RbNa3(SO4)2 (P-3m1) by r2SCAN+rVV10 (remark: without LO-TO splitting) -> highest optical phonon frequency at Γ 1198 cm⁻¹
Cu3Au-type HfIr₃, (001) in-plane biaxial strain of +2.4% by DFT-r2SCAN (remark: without LO-TO splitting) -> highest optical phonon frequency at Γ 166 cm⁻¹
AlN (aluminum nitride) by MACE-MPA-0 (machine-learned potential) (remark: without LO-TO splitting) -> highest optical phonon frequency at Γ 722 cm⁻¹ [observed: AlN (F-43m): highest zone-centre phonon = 646 cm⁻¹ (film, infrared spectroscopic ellipsometry)]
cubic BaF2 (Fm-3m) by DFT-PBEsol (remark: without LO-TO splitting) -> highest optical phonon frequency at Γ 243 cm⁻¹ [observed: highest zone-centre phonon = 240.9 cm⁻¹ (fluorite, single crystal, 300 K, Raman spectroscopy)]
orthorhombic BiSeCl (bismuth selenochloride) (Pnma) by r2SCAN+rVV10 (remark: without LO-TO splitting) -> highest optical phonon frequency at Γ 216 cm⁻¹
monoclinic MgGeN₂ (magnesium germanium nitride) (P2₁/c) by SevenNet-0 (machine-learned potential) (remark: without LO-TO splitting) -> highest optical phonon frequency at Γ 737 cm⁻¹
zinc-blende ZnSe (F-43m), at 2 GPa by PET-OMAD-S (machine-learned potential) (remark: without LO-TO splitting) -> highest optical phonon frequency at Γ 219 cm⁻¹ [observed: ZnSe (zinc blende, F-43m) at ambient pressure: highest zone-centre phonon = 205 cm⁻¹ (powder, 300 K, Raman scattering)]
cubic NaTl₃Cl₄ (Pm-3m) by DFT-r2SCAN (remark: without LO-TO splitting) -> highest optical phonon frequency at Γ 97 cm⁻¹
cubic In₃BSb₄ (P-43m) by DFT (LDA) (remark: without LO-TO splitting) -> highest optical phonon frequency at Γ 451 cm⁻¹
tetragonal Mn₂FePt (P4/mmm) by SevenNet-0 (machine-learned potential) (remark: without LO-TO splitting) -> highest optical phonon frequency at Γ 244 cm⁻¹
rhombohedral NaAsCO (R3m) by DFT-PBEsol (remark: without LO-TO splitting) -> highest optical phonon frequency at Γ 1874 cm⁻¹
B2 YAu (Pm-3m) by PET-OMAD-S (machine-learned potential) (remark: without LO-TO splitting) -> highest optical phonon frequency at Γ 106 cm⁻¹
CoNiSi4 (P4/mmm), -2% uniaxial strain along [001] by GFN1-xTB (tight binding) (remark: without LO-TO splitting) -> highest optical phonon frequency at Γ 352 cm⁻¹
cubic Na3Sb (Fm-3m) by DFT-PBEsol (remark: without LO-TO splitting) -> highest optical phonon frequency at Γ 165 cm⁻¹
hexagonal TaMoC₂ (P-6m2) by DFT-PBEsol (remark: without LO-TO splitting) -> highest optical phonon frequency at Γ 733 cm⁻¹
trigonal AgCuSn₂ (P-3m1) by DFT-r2SCAN (remark: without LO-TO splitting) -> highest optical phonon frequency at Γ 189 cm⁻¹
hexagonal Na3P (P63/mmc), -2% biaxial strain in the (0001) plane by PET-MAD-S 1.6 (machine-learned potential) (remark: without LO-TO splitting) -> highest optical phonon frequency at Γ 264 cm⁻¹
rhombohedral NaTlCl₃ (R3) by r2SCAN+rVV10 (remark: without LO-TO splitting) -> highest optical phonon frequency at Γ 263 cm⁻¹
moissanite-6H (silicon carbide), uniaxial strain ∥ [0001]: +0.8% by DFT-PBEsol (remark: without LO-TO splitting) -> highest optical phonon frequency at Γ 919 cm⁻¹ [observed: unstrained SiC (3-layer polytype, F-43m): highest zone-centre phonon = 795 cm⁻¹ (Raman)]
orthorhombic AgScS₂ (C222₁) by r2SCAN+rVV10 (remark: without LO-TO splitting) -> highest optical phonon frequency at Γ 381 cm⁻¹
trigonal ScAlGaN₃ (P3m1) by DFT-PBEsol (remark: without LO-TO splitting) -> highest optical phonon frequency at Γ 701 cm⁻¹
L10 AuCu (P4/mmm), (001) biaxial strain, ε∥ = +1.5%, ε⊥ = 0 by PET-OMat-S (machine-learned potential) (remark: without LO-TO splitting) -> highest optical phonon frequency at Γ 173 cm⁻¹
Pb2PoTe (R-3m) by r2SCAN+rVV10 (remark: without LO-TO splitting) -> highest optical phonon frequency at Γ 96 cm⁻¹
MgZnO2 (P3m1) by PET-OMat-S (machine-learned potential) (remark: without LO-TO splitting) -> highest optical phonon frequency at Γ 517 cm⁻¹